According to r2SCAN, Rh₇Sn in #225 has a spin polarization P of the electric current (P < 0 for minority spin) of 0.00 %, a minimum plasma frequency over all directions of 6.71 eV, a plasma frequency maximized over polarization directions of 6.71 eV, a ρλ product of 5.8 10⁻¹⁶ Ω m², a resistivity times electron mean free path along the axis where the product is smallest of 5.8 10⁻¹⁶ Ω m² and a resistivity–mean free path product along the least favorable axis of 5.8 10⁻¹⁶ Ω m².
According to r2SCAN+rVV10, Hg₄S₃Se in #31 has a B/G of 4.45, a vl of 3.09 km s⁻¹, a S-wave velocity VS of 1.29 km s⁻¹, a Debye sound velocity vD of 1.45 km s⁻¹, a θD of 145 K and a minimum lattice thermal conductivity κ_min of 0.36 W/m-K.
According to r2SCAN, MgPt₂Ti₂ in #127 has a mean net atomic charge of Mg from Bader analysis of 1.43 e, a mean net atomic charge of Ti from Bader analysis of 1.48 e and a mean net atomic charge of Pt from Bader analysis of -2.18 e.
At the r2SCAN level, NpPS₄ in #142 shows a B/G of 1.95, a vl of 3.81 km s⁻¹, a S-wave velocity VS of 2.10 km s⁻¹, a Debye sound velocity vD of 2.34 km s⁻¹, a θD of 241 K and a minimum lattice thermal conductivity κ_min of 0.53 W/m-K.
At the r2SCAN level, SnTe₄Zr in #36 shows a shear modulus of elasticity of 13 GPa and a Young's modulus (Y) of 31 GPa.
According to r2SCAN on a learned potential's paths, Ba hopping between interstitial positions in Ba₂Bi₂O₅ in #14 (ion charge: 2, path: the easiest that leads in all three directions) has an Em (3D) of 0.84 eV.
According to r2SCAN, BiCaPd₁₄ in #123 has a DOS at the Fermi level of 1.13 per eV per atom.
At the r2SCAN+rVV10 level, face-centered cubic Au(100)/cubic Ge(111), lattice match 4 (remark: this method failed a lab check: work of separation) shows a work of separation W_sep of 2.23 J m⁻².
At the r2SCAN level, Ca₄NiO₆ in #167 shows a calculated band-gap energy of 1.8 eV.
At the HSE06 level, Tl2WO6 in P212121 shows a mean atomic volume of 13 Å3/atom.
According to r2SCAN, Ca3Al8 in Immm has a product of resistivity and electron mean free path along the least favourable axis of 50.4 ×10⁻¹⁶ Ω m².
According to r2SCAN, the (0001) surface of Ba₆Cl₂O₁₂PtRu₂ in #164 (top layer Cl, then Ba) has an outward displacement of the outermost Cl atoms relative to the slab centre of -0.03 Å.
According to HSE06, Na₂O₂ in #189 has a mean atomic volume of 12 Å3/atom. As measured, it has a volume of 12.40 Å³/atom (diffraction).
At the r2SCAN+rVV10 level, the (110) surface of AgCuGaInTe₄ in #82 (top layer Te, then AgGa, from the bulk band edges) shows an E_vac − E_VBM of 4.9 eV.
According to PBEsol, CoMn₃Ni₄ in #123 (uniaxial strain ε = +1.6% along [110]) (remark: not the ground state) has a density of electronic states g(E) within roughly 0.2 eV on either side of the Fermi level of 1.327 states/eV per atom, a spin polarization around the Fermi energy of 11.90 %, a largest on-site spin moment of 1.781 Bohr magnetons, an elastic strain energy of 1.535 meV per atom and an axial stress under uniaxial loading (tensile positive) of 2.893 GPa.
At the r2SCAN level, CCuNb₂S₂ in #156 shows a lowest q = 0 optical phonon frequency ν_opt (minus sign if imaginary) of 94.33 cm^-1.